DFT results

* Sc6Rh5Al (space group No. 71): r2SCAN Drude plasma energy ħΩ_p 3.06 eV, r.m.s. Fermi speed 3.94 ×10⁵ m/s, bulk resistivity × electron mean free path 22.1 ×10⁻¹⁶ Ω m², plasma frequency along the direction where it is lowest 2.96 eV, maximum Drude plasma frequency 3.14 eV, best-axis ρλ 21.0 ×10⁻¹⁶ Ω m²
* NiPdAs4 (space group P21/c): r2SCAN Drude plasma energy ħΩ_p 2.23 eV, r.m.s. Fermi speed 4.04 ×10⁵ m/s, bulk resistivity × electron mean free path 42.1 ×10⁻¹⁶ Ω m², plasma frequency along the direction where it is lowest 2.11 eV, maximum Drude plasma frequency 2.33 eV, best-axis ρλ 39.6 ×10⁻¹⁶ Ω m²
* La2Pt4Ge3P (space group No. 115): r2SCAN Drude plasma energy ħΩ_p 4.19 eV, r.m.s. Fermi speed 4.73 ×10⁵ m/s, bulk resistivity × electron mean free path 14.3 ×10⁻¹⁶ Ω m², plasma frequency along the direction where it is lowest 2.52 eV, maximum Drude plasma frequency 4.81 eV, best-axis ρλ 11.4 ×10⁻¹⁶ Ω m²
* niobium diselenide (space group No. 186): r2SCAN+rVV10 Drude plasma energy ħΩ_p 1.45 eV, r.m.s. Fermi speed 2.29 ×10⁵ m/s, bulk resistivity × electron mean free path 64.7 ×10⁻¹⁶ Ω m², plasma frequency along the direction where it is lowest 1.03 eV, maximum Drude plasma frequency 1.62 eV, best-axis ρλ 49.7 ×10⁻¹⁶ Ω m² [expt.: NbSe2 (P63/mmc): plasma energy 2.71 eV (in the basal plane, from the integrated optical conductivity, on a single crystal)]
* AgCu3Ni4O12 (space group No. 204): r2SCAN+U Drude plasma energy ħΩ_p 1.69 eV, r.m.s. Fermi speed 1.24 ×10⁵ m/s, bulk resistivity × electron mean free path 24.3 ×10⁻¹⁶ Ω m², transport spin polarization 100 %
* GdMgZn2 (space group No. 225): r2SCAN Drude plasma energy ħΩ_p 4.70 eV, r.m.s. Fermi speed 7.25 ×10⁵ m/s, bulk resistivity × electron mean free path 16.5 ×10⁻¹⁶ Ω m²
* tantalum disilicide (space group No. 139): r2SCAN Drude plasma energy ħΩ_p 5.88 eV, r.m.s. Fermi speed 8.70 ×10⁵ m/s, bulk resistivity × electron mean free path 12.8 ×10⁻¹⁶ Ω m², plasma frequency along the direction where it is lowest 5.10 eV, maximum Drude plasma frequency 6.24 eV, best-axis ρλ 11.7 ×10⁻¹⁶ Ω m² [expt.: TaSi2 (P6222): plasma energy 2.7 eV (optical)]
* Sr4CaYCu4Ga2O14 (space group No. 5): r2SCAN Drude plasma energy ħΩ_p 2.24 eV, r.m.s. Fermi speed 4.58 ×10⁵ m/s, bulk resistivity × electron mean free path 46.1 ×10⁻¹⁶ Ω m², plasma frequency along the direction where it is lowest 0.20 eV, maximum Drude plasma frequency 2.75 eV, best-axis ρλ 30.7 ×10⁻¹⁶ Ω m²
* VMnFe2 (space group No. 216): r2SCAN Drude plasma energy ħΩ_p 4.35 eV, r.m.s. Fermi speed 3.67 ×10⁵ m/s, bulk resistivity × electron mean free path 11.1 ×10⁻¹⁶ Ω m², transport spin polarization -15 %
* NiPtCuGa (space group F-43m): r2SCAN Drude plasma energy ħΩ_p 6.35 eV, r.m.s. Fermi speed 6.09 ×10⁵ m/s, bulk resistivity × electron mean free path 8.38 ×10⁻¹⁶ Ω m², transport spin polarization 16 %
* SrCuAuSn2 (space group No. 119): r2SCAN Drude plasma energy ħΩ_p 5.52 eV, r.m.s. Fermi speed 9.46 ×10⁵ m/s, bulk resistivity × electron mean free path 15.6 ×10⁻¹⁶ Ω m², plasma frequency along the direction where it is lowest 5.10 eV, maximum Drude plasma frequency 6.29 eV, best-axis ρλ 13.1 ×10⁻¹⁶ Ω m²
* Sr2RhCu (space group No. 38): r2SCAN Drude plasma energy ħΩ_p 2.20 eV, r.m.s. Fermi speed 3.73 ×10⁵ m/s, bulk resistivity × electron mean free path 42.6 ×10⁻¹⁶ Ω m², plasma frequency along the direction where it is lowest 1.78 eV, maximum Drude plasma frequency 2.50 eV, best-axis ρλ 31.9 ×10⁻¹⁶ Ω m²
* Au2Zn2In (space group No. 139): r2SCAN Drude plasma energy ħΩ_p 7.04 eV, r.m.s. Fermi speed 10.5 ×10⁵ m/s, bulk resistivity × electron mean free path 10.9 ×10⁻¹⁶ Ω m², plasma frequency along the direction where it is lowest 6.31 eV, maximum Drude plasma frequency 7.38 eV, best-axis ρλ 10.3 ×10⁻¹⁶ Ω m²
* Hf4PS5 (space group No. 12): r2SCAN Drude plasma energy ħΩ_p 3.19 eV, r.m.s. Fermi speed 4.94 ×10⁵ m/s, bulk resistivity × electron mean free path 26.7 ×10⁻¹⁶ Ω m², plasma frequency along the direction where it is lowest 1.93 eV, maximum Drude plasma frequency 3.97 eV, best-axis ρλ 19.1 ×10⁻¹⁶ Ω m²
* Sc8CSe3S4 (space group No. 166): r2SCAN Drude plasma energy ħΩ_p 3.02 eV, r.m.s. Fermi speed 3.71 ×10⁵ m/s, bulk resistivity × electron mean free path 22.0 ×10⁻¹⁶ Ω m², plasma frequency along the direction where it is lowest 2.96 eV, maximum Drude plasma frequency 3.12 eV, best-axis ρλ 20.7 ×10⁻¹⁶ Ω m²
* ZrMnRuRh (space group F-43m): r2SCAN Drude plasma energy ħΩ_p 3.98 eV, r.m.s. Fermi speed 3.29 ×10⁵ m/s, bulk resistivity × electron mean free path 14.3 ×10⁻¹⁶ Ω m², transport spin polarization -32 %